DFT results

According to r2SCAN+rVV10, I4/mmm Y2BiO2 (001) on an Imma Zn2SnO4 (001) [spinel (100)] substrate has a shortest distance across of 2.21 Å and an interface dipole of 0.665 eV.
According to r²SCAN, Nb2Ta3 (I4/mmm, tetragonal) has a field gradient Vzz (Nb) of -0.28 ×10²¹ V/m², a field gradient's asymmetry (Nb) of 0.00, a quadrupole coupling size (Nb) of 2.13 MHz and a highest NQR line (Nb) of 0.355 MHz.
At the r²SCAN level, AuCuSe4 (P2/c, monoclinic) shows a formation energy of -0.11 eV/atom.
At the r²SCAN level, PdSr2Zn2 (C2/m, monoclinic) shows a nearest neighbours (Pd–Zn) of 2.59 Å, a nearest neighbours (Sr–Zn) of 3.16 Å and a nearest neighbours (Sr–Pd) of 3.24 Å.
According to M11-L, Br4OW (I4, tetragonal) (-0.75% (001) biaxial strain) has a calculated band gap of 1.46 eV.
At the HSE06 level, Bi2Li3Se6Tm (C2/m, monoclinic) (remark: 4f levels left out) shows a calculated band gap of 2.20 eV.
According to HSE06, Ce_Hf in ferroelectric orthorhombic HfO2 has a zero phonon line (hole capture at charge -1) of 3.39 eV, a relaxation energy (hole capture at charge -1) of 0.99 eV, a mean phonon energy (hole capture at charge -1) of 74 meV, a lower bound on the Huang Rhys factor (hole capture at charge -1) of 13.4, a classical barrier to nonradiative capture (hole capture at charge -1) of 1.45 eV and an emission peak if radiative (hole capture at charge -1) of 2.40 eV.
At the r2SCAN+U level, LiCuInF6 (P42nm) shows a field gradient Vzz (Li) of -0.10 ×10²¹ V/m², a field gradient's asymmetry (Li) of 0.06, a quadrupole coupling size (Li) of 0.097 MHz, a highest NQR line (Li) of 0.048 MHz, a field gradient Vzz (Cu) of 30.9 ×10²¹ V/m² and a field gradient's asymmetry (Cu) of 0.20.
According to r²SCAN, CsNdO2 (P63/mmc) (at 300 K) has a frequency below which heat is carried (50%) of 68 cm-1 and a frequency below which heat is carried (90%) of 149 cm-1.
At the r²SCAN level, Ba4Bi2S (C2/m, monoclinic) shows a r2SCAN gap without the coupling of 0.54 eV.
At the r2SCAN+rVV10 level, As2Ca2Mg (Cmc21, orthorhombic) shows an isochoric specific heat at 298 K of 0.459 J/(g K).
At the r2SCAN+rVV10 level, I-42m Zr3GeO8 (001) on an Im-3m Nb (100) substrate (remark: this method missed its lab check) shows a static permittivity of the film along the normal of 15.7.
According to GW (G0W0 from r2SCAN), InN4PZn2 (Pmn21, orthorhombic) has a calculated band gap of 2.98 eV.
According to r2SCAN+rVV10, Na5At4Cl (I4/mmm) has an electron density of states mass of 0.24 m_e, an effective density of conduction states at 300 K of 2.9e+18 per cm³, a distance to the next conduction band of 1.08 eV, a hole mass of 1.5 m_e, a hole density of states mass of 5.0 m_e and an effective density of valence states at 300 K of 2.8e+20 per cm³.
According to dielectric-dependent PBE0, the interface between a-Tm0.9Hf0.1O1.55 and 4H-SiC (remark: a learned potential made the glass; 4f levels left out) has a calculated insulator gap of 5.868 eV.
According to r2SCAN+rVV10, Bi2GeSe4 (R-3m) has an elastic constant (C11) of 93.0 GPa, an elastic constant (C12) of 24.2 GPa, an elastic constant (C13) of 22.0 GPa, an elastic constant (C33) of 44.1 GPa, an elastic constant (C44) of 22.5 GPa and an elastic constant (C14) of 10.5 GPa.
At the PBE0 level, zircon-type CrNdO4 shows a formation energy of -2.56 eV/atom.
At the r²SCAN level, HfCoPdZn (F-43m) shows a states at Fermi level with spin-orbit coupling of 0.34 per eV per atom.
Experimentally, HgS (F-43m) has an optical gap of 0.54 eV (film, absorption edge from transmission and reflection). At the TASK level, beta-HgS (F-43m, cubic) shows a calculated band gap of 0.46 eV.
At the r2SCAN+rVV10 level, Br8Cs2Mg3 (C2/m, monoclinic) shows a nearest neighbours (Mg–Br) of 2.64 Å and a nearest neighbours (Cs–Br) of 3.49 Å.
At the r²SCAN level, GaMg3Sn4Sr2 (P-4m2, tetragonal) shows a permittivity at 633 nm (ε1) of 6.0 and a permittivity at 633 nm (ε2) of 21.
At the HSE06+SOC level, the InGaP (In fraction 0.3125)/SiGe (Ge fraction 0.875) heterojunction, (110) orientation, at the in-plane lattice constant of GaAs shows a hole barrier from the first layer into the second of -0.889 eV, a calculated first layer's gap of 1.924 eV and a calculated second layer's gap of 0.764 eV.
According to r²SCAN, Ba2Sn (Pnma, orthorhombic) has a formation energy of -0.77 eV/atom.
According to r²SCAN, Co2S4Zn (Fd-3m, cubic) (300 K) has a lattice thermal conductivity of 28 W/(m K), an isotopically pure lattice thermal conductivity of 28 W/(m K), a lattice thermal conductivity in 100 nm grains of 11 W/(m K), a lattice thermal diffusivity of 12 mm²/s, an isochoric heat capacity of 2.26 MJ/(m³ K) and a heat capacity weighted anharmonic linewidth percent of frequency of 0.47.